Reported measurements

As measured, MgB2 (P6/mmm, 3 atoms per cell, single crystal, single-crystal X-ray diffraction) is found to have a cell volume of 29 Å³.

As measured, TmSb (Fm-3m, 8 atoms per cell, diffraction) is found to have a cell volume of 237 Å³.

Ga3Ho5 (Mn5Si3 type, P63/mcm, 16 atoms per cell) was studied experimentally, and its cell volume equals 403 Å³.

As measured, Y(OH)3 (hexagonal, P63/m, Z = 2) is found to have a cell volume of 119 Å³.

AuSn (hexagonal, P63/mmc, 4 atoms per cell) was studied experimentally, and its cell volume equals 90 Å³.

Tm6ReO12 (R-3, hexagonal axes, Z = 3, diffraction) was studied experimentally, and its cell volume equals 750 Å³.

As measured, KYC8O8 (P4/mcc, Z = 2, diffraction) is found to have a cell volume of 448 Å³.

As measured, Re (hcp, P63/mmc, 2 atoms per cell, X-ray diffraction) is found to have a cell volume of 29 Å³.

CdHo2S4 (spinel, Fd-3m, 56 atoms per cell) was studied experimentally, and its cell volume equals 1420 Å³.

Zn6H11C6N2Cl13 (C2, 152 atoms per cell, 120 K, diffraction) was studied experimentally, and its cell volume equals 2630 Å³.

Co (β, face-centered cubic, Fm-3m, 4 atoms per cell, powder, 291 K, annealed at 793-823 K and quenched, X-ray diffraction) was studied experimentally, and its cell volume equals 45 Å³.

As measured, NpSi2 (α-ThSi2 type, I41/amd, 12 atoms per cell) is found to have a cell volume of 216 Å³.

As measured, RbH4C3S3N3O (P-1, Z = 4, 299 K, diffraction) is found to have a cell volume of 874 Å³.

ZrSe2 (CdI2 type, P-3m1, 3 atoms per cell, single crystal) was studied experimentally, and its cell volume equals 75 Å³.

As measured, Tm2S3 (Ia-3, Z = 16, diffraction) is found to have a cell volume of 1950 Å³.

As measured, BiSCl (Pnma, 12 atoms per cell, diffraction) is found to have a cell volume of 309 Å³.

As measured, CsNb3P3O15 (Pnnm, Z = 4, diffraction) is found to have a cell volume of 1280 Å³.

As measured, Nb3Si (Ti3P type, P42/n, Z = 8) is found to have a cell volume of 541 Å³.

As measured, Nd3AlN (cubic, Pm-3m, 5 atoms per cell, nitrogen-deficient) is found to have a cell volume of 118 Å³.

As measured, LuFe4Cu3O12 (Pn-3, Z = 2, 100 K, diffraction) is found to have a cell volume of 387 Å³.

KSmS2 (α-NaFeO2 type, R-3m, hexagonal axes, 12 atoms per cell, X-ray diffraction) was studied experimentally, and its cell volume equals 318 Å³.

As measured, Na3MoNO3 (Pmn21, Z = 2, diffraction) is found to have a cell volume of 255 Å³.

KAlSiO4 (kalsilite, P63, 14 atoms per cell) was studied experimentally, and its cell volume equals 200 Å³.

RbEuPO4 (Pnma, 28 atoms per cell, diffraction) was studied experimentally, and its cell volume equals 413 Å³.

Ba3Cu2Cl2O4 (Pmma, Z = 2, diffraction) was studied experimentally, and its cell volume equals 415 Å³.

As measured, K2Mg(CO3)2 (R-3m, hexagonal axes, 33 atoms per cell, 298 K, synchrotron powder XRD) is found to have a cell volume of 398 Å³.

Ba3TmRu2O9 (P63/mmc, 30 atoms per cell, diffraction) was studied experimentally, and its cell volume equals 431 Å³.

As measured, Al4P4C3O16 (Iba2, Z = 8, 100 K, diffraction) is found to have a cell volume of 3380 Å³.